C6H16Ag2Cl4N2 in P21/c was studied in hybrid DFT (HSE06), where its theoretical least direct gap equals 4.48 eV and its theoretical band gap with spin-orbit coupling equals 4.45 eV.

Au2 Ga2 Sr1 in P4/nmm was studied in DFT (r2SCAN) (remark: without LO-TO splitting), where its highest zone-center phonon equals 180 cm-1.

Dy1 O1 Si1 (0001) in R-3m was studied in DFT (r2SCAN) (remark: 4f levels left out), where its surface ionization energy equals 3.21 eV.

Within r2SCAN+rVV10, rhombohedral GaBO3 (10-14) with an α-Co2Si (001) overlayer is found to have a shortest distance across of 1.99 Å and an interface dipole of -0.50 eV.

Within r2SCANh, Al1 B1 Be1 Mn1 O6 in P21/c is found to have a largest atomic moment of 2.47 μB, a magnetisation of 0.00 T and a lead of parallel spins over the best other order of -2 meV per magnetic atom.

B1 Co1 La1 N1 in P4/nmm was studied in DFT (r2SCAN), where its plasma frequency equals 2.63 eV, its rms Fermi velocity equals 4.25 ×10⁵ m/s, its resistivity times mean free path equals 32.2 ×10⁻¹⁶ Ω m², its lowest plasma frequency equals 2.55 eV, its highest plasma frequency equals 2.67 eV and its resistivity times mean free path along best axis equals 30.7 ×10⁻¹⁶ Ω m².

Within DFT (r2SCAN), AgInGa2 in C2/m is found to have a formation energy of 0.08 eV/atom.

Within DFT (r2SCAN), Ni4 Sb3 Se5 in R3 is found to have a reflectance (450 nm) of 55 %, a reflectance (550 nm) of 53 %, a reflectance (633 nm) of 53 % and a reflectance (650 nm) of 52 %.

Within DFT (r2SCAN), the (211) surface of La2Re2O7 in Fd-3m is found to have a surface energy of 1.14 J/m2.

Within DFT (r2SCAN), Ca3 Ni1 Sr1 in Pm-3m is found to have a unscreened plasma energy of free electrons of 3.18 eV, a lowest plasmon of 4.93 eV, a width of clear window above plasmon of 0.00 eV, a plasmonic quality −ε1/ε2 at 633 nm of 0.75, a sunlight absorbed by an opaque piece of 39 % and a daylight through a 10 nm film of 44 %.

Cu4 Rh1 Sc1 in F-43m (at the lattice parameters of TiRhCu4) was studied in SOGGA, where its density of states within about 0.2 eV of the Fermi level equals 0.664 states/eV per atom.

a-Si0.9Mg0.1O1.9 was studied in r2SCAN+rVV10 (remark: a learned potential made the glass), where its density equals 2.353 g/cm³, its Young's modulus equals 75.690 GPa, its mean coordination of the cations equals 4.024, its mean bond length equals 1.661 Å and its formation energy equals -2.964 eV/atom.

La2OTe2 in Ibam was studied in r2SCAN+rVV10, where its bulk over shear modulus equals 2.50, its longitudinal sound speed equals 3.88 km/s, its transverse sound speed equals 1.98 km/s, its mean sound speed equals 2.22 km/s, its Debye temperature equals 218 K and its minimum lattice thermal conductivity equals 0.47 W/(m K).

Within DFT (r2SCAN), Ag2 Ca1 Zn2 in I4/mmm is found to have a volume of 20.2 Å³/atom.

K1 Rb1 Se3 Si1 in C2/m was studied in r2SCAN+rVV10 shifted to the HSE06 gap, where its onset of direct absorption at 1 per μm equals 3.52 eV, its theoretical onset above band gap equals 0.64 eV, its onset of direct absorption at 10 per μm equals 4.16 eV, its direct absorption at 589 nm equals 0.00 per μm and its efficiency of an ideal solar cell 0.5 μm thick by direct absorption equals 1.2 %.

Bi4 Ga4 In1 P1 in R3m was studied in optPBE-vdW, where its volume equals 32.5 Å³/atom.

In1 Pd1 in Pm-3m was studied in DFT (LDA), where its shear modulus equals 36 GPa and its Young's modulus equals 100 GPa.

Within DFT (r2SCAN), Sn1 Ti2 in P63/mmc is found to have a volume of 18.2 Å³/atom. Measurements on Sn1 Ti2 (P63/mmc) find a volume of 17.81 Å³/atom (diffraction).

Within r2SCAN shifted to the HSE06 gap, Rh2 S3 in R-3c is found to have a refractive index at 589 nm (across c) of 5.09 and a refractive index at 589 nm (along c) of 5.67.

Within r2SCAN+rVV10, As3 La1 Y2 in P-3m1 is found to have a plasma frequency of 1.35 eV, a rms Fermi velocity of 5.06 ×10⁵ m/s and a resistivity times mean free path of 140 ×10⁻¹⁶ Ω m².

Within r2SCAN shifted to the HSE06 gap, Ce1 Cu2 S4 Tl2 in C2/m is found to have a theoretical onset above band gap of 0.25 eV, an onset of direct absorption at 10 per μm of 2.04 eV, a direct absorption at 589 nm of 9.5 per μm and an efficiency of an ideal solar cell 0.5 μm thick by direct absorption of 23.5 %.

Within DFT (r2SCAN), Sc4CCl5 in C2/m is found to have a nearest neighbours (Sc–C) of 2.20 Å and a nearest neighbours (Sc–Cl) of 2.54 Å.

Within DFT (r2SCAN), hexagonal Laves phase ZrV2 is found to have an absorption of a small sphere in water (400 to 700 nm) of 11 μm²/μm³ and an absorption of a small sphere in water (700 to 1350 nm) of 3.8 μm²/μm³.

La1 N4 Sc1 Sr3 in P4mm was studied in DFT (r2SCAN), where its theoretical band gap equals 0.89 eV.